DFT results

[DFT (r2SCAN)] AcCuP in P63/mmc: bulk modulus B = 92 GPa
[DFT (r2SCAN)] MgZr2Tl in Fm-3m: average volume per atom = 22 Å³/atom
[DFT (PBE)] Cr2O(PO4) in I41/amd: formation energy = -1.9 eV per atom
[RPBE] AlGa2 in Fm-3m: longitudinal sound velocity vl (polycrystalline) = 3.345 km/s, transverse acoustic velocity vT in polycrystalline form = 0.675 km/s, Debye characteristic temperature from elastic data = 83.49 K
[DFT (r2SCAN)] CaIrGeSi2 in I4mm: formation energy = -0.6 eV per atom
[the free ion's multiplets] EuLuO2(OH)2 in P21/m: μ_eff (free f ion, 300 K) = 3.1 Bohr magnetons
[DFT (r2SCAN)] Si3O4NCl in Cm: average volume per atom = 14 Å³/atom
[DFT (PBE)] LiRhAl2 in Fm-3m: shear modulus = 59 GPa, modulus of elasticity = 153 GPa
[PBE+rVV10L] 2H-silver, under an applied pressure of 4.5 GPa: lowest zone-center optical phonon frequency (negative if imaginary) = 71.43 cm^-1
[DFT (PBE)] LiAuS in P42/ncm: net magnetization = 0.0 μ_B/atom
[DFT (r2SCAN)] Ta2RuAg in I4/mmm: lowest zone-center optical phonon frequency (negative if imaginary) = 119.3 cm^-1
[DFT (PBEsol)] KO3Br in R3m, +2.4% biaxial strain parallel to (0001): lowest zone-center optical phonon frequency (negative if imaginary) = 90.07 cm^-1
[hybrid DFT (HSE06)] zavaritskite (BiOF) in P4/nmm: theoretical bandgap = 4.5 eV; vs experiment: band gap 3.93 eV (powder, diffuse reflectance)
[PBE+D3(BJ)] Ga2SeS in R3m, nanosheet, 2L: energy of cleavage = 0.3 J/m2
[HSE06@PBE] Na2CaOF2 in P4/mmm, +0.5% [001] uniaxial strain: theoretical bandgap = 3.8 eV
[DFT (r2SCAN)] MgIn2S4 in Fd-3m: average volume per atom = 23 Å³/atom; vs experiment: volume 21.80 Å³/atom (diffraction)